First-principles data

At the HSE06 hybrid DFT level, monoclinic CaAg<sub>2</sub>InCl<sub>8</sub> in P2/m, #10 shows a maximum absolute local magnetic moment on Ag (atomic-sphere integration) of 0.21 Bohr magnetons and a maximum absolute local magnetic moment on Cl (atomic-sphere integration) of 0.14 Bohr magnetons.
At the r²SCAN+rVV10 level, monoclinic LaBiIn<sub>2</sub>Te<sub>4</sub> in P2/m, #10 shows an rms displacement of La along the a axis at 298 K of 0.121 Å, a u<sub>rms</sub>(La) along b at 298 K of 0.098 Å, an rms thermal displacement of La atoms parallel to c at 298 K of 0.131 Å, an rms displacement of Bi along the a axis at 298 K of 0.157 Å, a u<sub>rms</sub>(Bi) along b at 298 K of 0.140 Å and an rms thermal displacement of Bi atoms parallel to c at 298 K of 0.166 Å.
According to r2SCAN meta-GGA, tetragonal ZrPdCuSi<sub>2</sub> in I-4m2, #119 (remark: metallic, and in good metals electrons carry most of the heat) has a ratio of bulk modulus to shear modulus of 2.11, a longitudinal speed of sound of 6.21 km s⁻¹, a shear wave velocity of 3.34 km s⁻¹, an average sound velocity of 3.73 km s⁻¹, a θ<sub>Debye</sub> of 451 K and a κ<sub>ph</sub>,min of 1.2 W/(m K).
According to PBEsol+U+SOC, rhombohedral hexalithium uranate in R-3m, #166 ((0001) biaxial strain, ε = +3%) has a volume per atom of 11.9 A^3/atom. In the lab, unstrained Li6UO6 (R-3m) shows a volume of 11.35 Å³/atom (diffraction).
At the DFT (PBEsol) level, AuBiW2O8 in I-4 (remark: without LO-TO splitting) shows a highest Γ-point phonon frequency of 873 cm^-1.
At the r2SCAN meta-GGA level, the (10-10) surface plane of hexagonal Ta<sub>3</sub>GaC<sub>2</sub> in P6<sub>3</sub>/mmc, #194 (outermost layer 0.5 Ga (out of TaGa), subsurface Ta (out of TaC), C (out of TaC), TaGa<sub>0.5</sub> (out of TaGa) and TaC) shows an outward relaxation of surface Ga atoms relative to the slab center of -0.15 Å.
At the PET-OMat-S (machine-learned potential) level, tetragonal ZrNb<sub>2</sub>Pt in P4<sub>2</sub>/mmc, #131 shows a minimum optical phonon frequency ω<sub>min</sub> at the Γ point (imaginary modes negative) of 95.37 cm^-1.
According to r2SCAN meta-GGA, monoclinic Sr<sub>2</sub>ZnGa in P2<sub>1</sub>/m, #11 has a ħω_p of 2.92 eV, a √⟨v_F²⟩ of 4.24 ×10⁵ m/s, a ρ<sub>0λ</sub> product of 25.9 ×10⁻¹⁶ Ω m², a minimum plasma energy ħω_p of 2.15 eV, a highest plasma frequency ω<sub>p</sub> in any direction of 3.46 eV and a ρ × λ (best axis) of 18.1 ×10⁻¹⁶ Ω m².